Computed values

Within r2SCAN, IrPS in P2_1/c, No. 14 is found to have a volume of 15 Å3/atom. Within r2SCAN, ScNiB4 in Cmmm is found to have a volumetric mass density of 4.66 g cm⁻³, a cohesive energy of 6.18 eV atom⁻¹ and a total density of states (TDOS) at EF of 0.31 per eV per atom. Within r2SCAN, CaCuAs in P6_3/mmc, No. 194 is found to have a volumetric mass density of 4.98 g cm⁻³, a ΔE vs. competing phases of -87 meV/atom and a cohesive energy of 3.90 eV atom⁻¹. Na2CoO3 in C2/m was studied in r2SCAN, where its volumetric mass density equals 4.24 g cm⁻³ and its cohesive energy equals 4.03 eV atom⁻¹. CsK3AuSb in Cmcm, No. 63 was studied in r2SCAN, where its calculated band gap Eg equals 0.8 eV. GaAl2N3 in P3m1, No. 156 was studied in PBEsol, where its Voigt–Reuss–Hill shear modulus equals 114.3 GPa, its E_Hill equals 287.5 GPa, its stiffness matrix element C11 equals 389.4 GPa, its stiffness matrix element C12 equals 120.0 GPa and its stiffness matrix element C13 equals 84.11 GPa. In experiments on CuI (zincblende, F-43m), the Debye temperature is 181 K. Within PBEsol, beta-CuI in P6_3mc, No. 186 is found to have a ΘD (elastic) of 186.4 K. In experiments on SrTe (Fm-3m), the bulk modulus is 40 GPa (powder, high-pressure X-ray diffraction). Within PBEsol, rock-salt SrTe is found to have an incompressibility of 36 GPa. As measured, Ni (Fm-3m) has a saturation moment per atom of 0.6 μB (fcc). Ni in Fm-3m was studied in AM05, where its magnetic moment per atom equals 0.7 μB per atom. PdUO4 in P2_1/c, No. 14 (spin-paired calculation) was studied in r2SCAN, where its incompressibility equals 110 GPa. TiPO3F3 in P-1, No. 2 (spin-paired calculation) was studied in r²SCAN+rVV10, where its G-modulus equals 28.3 GPa and its Young's modulus equals 66.7 GPa. Within vdW-DF-C09, CsBiSe2 in R-3m is found to have a calculated band gap Eg of 1.1 eV. As measured, HgSe (F-43m) has a bulk modulus of 51.7 GPa (zincblende). Within Stillinger-Weber (force field), zinc-blende HgSe in F-43m, No. 216 is found to have an incompressibility of 52 GPa. Within DD-r²SCANH with spin-orbit coupling, KTlF4 in P21/m is found to have a calculated band gap Eg of 6.2 eV. BP:Be (N_Be = 10^18.25 cm⁻³, T_growth = 1100 °C, anion share = 1) was studied in VASP (PBEsol with hybrid band edges) (remark: in holes, at the solubility limit), where its doping limit in cm⁻³ (log10) equals 18.03. Within r2SCAN, RbPmF4 in P4/mmm, No. 123 is found to have a formation energy per atom of -4.0 eV atom⁻¹.